Computed values

uranium trioxide (UO3) (Cmcm) was studied in r²SCAN+rVV10, where its volume per atom equals 14.3 Å^3/atom. In the lab, UO3 (Pm-3m) shows a volume of 18.06 Å³/atom (diffraction).

Within PBEsol, Na3Ba3P2Sb (P-62m) is found to have a lowest zone-center optical phonon frequency (negative if imaginary) of 56.55 cm⁻¹.

Hg2As3Br (C2/c) was studied in r²SCAN+rVV10, where its incompressibility equals 47 GPa.

Within PBEsol, HgCd3S2Se2 (R3m) (remark: without LO-TO splitting) is found to have a top zone-centre optical mode of 279 cm⁻¹.

Within HSE06, interstitial C in amorphous O62.5Al25Hf12.5 (mean across sites) (remark: this method failed its lab check; a learned potential made the glass; often metastable) is found to have a charge-state transition level (+/0) referenced to the VBM of 3.56 eV, a charge-state transition level (+/0) under the CBM of 2.17 eV, a charge-state transition level (+/-) referenced to the VBM of 3.62 eV and a charge-state transition level (+/-) under the CBM of 2.11 eV.

Within SevenNet-0 (machine-learned potential), Ti2WSi2 (P4/mbm) is found to have an incompressibility of 172 GPa.

Within r²SCAN, Na2AcIrO6 (P21/c) is found to have a net spin moment of 0.00 μB per atom.

Within r²SCAN+U, Ba3MgFe2O9 (P-3m1) is found to have a shortest Fe–O distance of 1.84 Å, a shortest Mg–O distance of 2.11 Å and a shortest Ba–O distance of 2.79 Å.

Within r²SCAN+D3(BJ), LaBiO2Se (P21/m) (+3% uniaxial strain along [001], other dimensions held) is found to have a mean electronic dielectric constant ε_∞ of 6.502 and a long-wavelength index of refraction (isotropic average) of 2.550.

MnRh2Zn (Fm-3m) was studied in r²SCAN, where its largest local spin moment inside an integration sphere equals 3.74 μ_B.

A Ge dopant on a Si site in hexagonal tungsten disilicide (P6222) (under the most favorable growth conditions for the defect) was studied in r²SCAN with HSE06 band edges, where its formation energy at the VBM for charge state 0 equals 0.74 eV.

the Hf3Co4Ge2Si2(011) surface (Immm) was studied in r²SCAN, where its γ_surf equals 2.10 J/m2.

Ti (Fm-3m) was studied in r²SCAN, where its formation energy from the elements equals 0.09 eV atom⁻¹.

Ru4CuAl5 (P-6m2) was studied in MACE-MPA-0 (machine-learned potential) (remark: without LO-TO splitting), where its top zone-centre optical mode equals 299 cm⁻¹.

Within r²SCAN shifted to the HSE06 gap, Ca2Ru7O18 (P-1) is found to have a calculated onset energy in excess of the band gap E_g of 0.05 eV, an energy at which direct absorption first reaches 10 per micrometre of 1.26 eV, a direct contribution to the absorption coefficient at 589 nm of 39 per μm and a limiting efficiency of a 0.5-micrometre-thick solar cell based on the direct absorption spectrum of 31.4 %.

Within r²SCAN, the N-niobium pentoxide(30-1) surface (C2/m) (top layer O, then NbO2, from the bulk band edges) is found to have a surface ionization energy of 7.07 eV. In experiments on Nb2O5 (phase not stated), the surface ionisation energy is 7.79 eV.

Fe7Si4O16 (P21/c) was studied in r²SCAN+U, where its hole eff. mass (b direction) equals 38 mₑ.

fcc Ag(111) deposited on tetragonal Dy2O2Te(103) was studied in r²SCAN+rVV10, where its shortest distance across the interface equals 2.36 Å and its interface dipole potential step ΔV equals 0.945 eV.

Within r²SCAN, CaMg6Ga6 (Immm) is found to have a width of the hyperbolic frequency range of 0.00 eV and a mean interband ε″ (800–2500 nm) of 67.

Within r²SCAN+U+rVV10, CuNi5Br12 (C2/m) is found to have a net spin moment of 0.06 μB per atom.

Within r²SCAN, Sr2Ir3AgSn4 (P-4m2) is found to have a density of states at the Fermi energy of 0.59 per eV per atom.

Within HSE06, Ba2AlRuO6 (Fm-3m) is found to have a calculated E_gap of 2.00 eV.

Within r²SCAN, La3Y2Ga3O12 (Ia-3d) (at 300 K) is found to have a phonon frequency at 50% of cumulative κ_lat (grain size 100 nm) of 59 cm⁻¹ and a phonon frequency at 90% of cumulative κ_lat (grain size 100 nm) of 175 cm⁻¹.

double perovskite Ba2NiMoO6 was studied in r²SCAN+U, where its V_zz at the Ba nucleus equals 0.00 ×10²¹ V/m², its V_zz at the Ni nucleus equals 0.008 ×10²¹ V/m², its η_Q(Ni) equals 0.00, its size of the Ni NMR quadrupolar coupling C_Q equals 0.030 MHz, its frequency of the uppermost Ni NQR line equals 0.015 MHz and its V_zz at the Mo nucleus equals -0.073 ×10²¹ V/m².

Interstitial H in calcium diselenite (CaSe2O5) (Pbca) was studied in HSE06, where its charge-state transition level (+/0) referenced to the VBM equals 2.56 eV, its charge-state transition level (+/0) under the CBM equals 2.34 eV, its charge-state transition level (0/-) referenced to the VBM equals 3.24 eV and its charge-state transition level (0/-) under the CBM equals 1.66 eV.

Li2B2S5 (Cmcm) was studied in HSE06, where its calculated E_gap equals 3.45 eV.

CrNi15Al4 (P4/mmm) was studied in r²SCAN, where its incompressibility equals 202 GPa.

Sc8CTe3Se3 (R-3m) was studied in r²SCAN, where its ρλ along the worst axis equals 47.7 ×10⁻¹⁶ Ω m².

Hg2ZnS3 (Cmc21) was studied in strained cells' levels (r²SCAN, without spin-orbit coupling), where its electron deformation potential equals 5.0 eV.

Fe5CoPd2Ni2 (P4/mmm) (under biaxial strain of +2% in the (001) plane, other dimensions fixed) was studied in HISS, where its calculated E_gap equals 0.00 eV.

Hg2SeBrCl (C2/m) was studied in r²SCAN with spin–orbit coupling, where its electronic band gap at the r2SCAN+SOC level equals 1.68 eV.

C8H12Br2Se (C2/c) was studied in r²SCAN+rVV10, where its K/μ equals 2.03, its longitudinal sound velocity equals 3.00 km/s, its shear wave velocity equals 1.64 km/s, its mean sound speed equals 1.83 km/s, its characteristic Debye temperature Θ equals 249 K and its amorphous limit of the lattice thermal conductivity equals 0.73 W/(m K).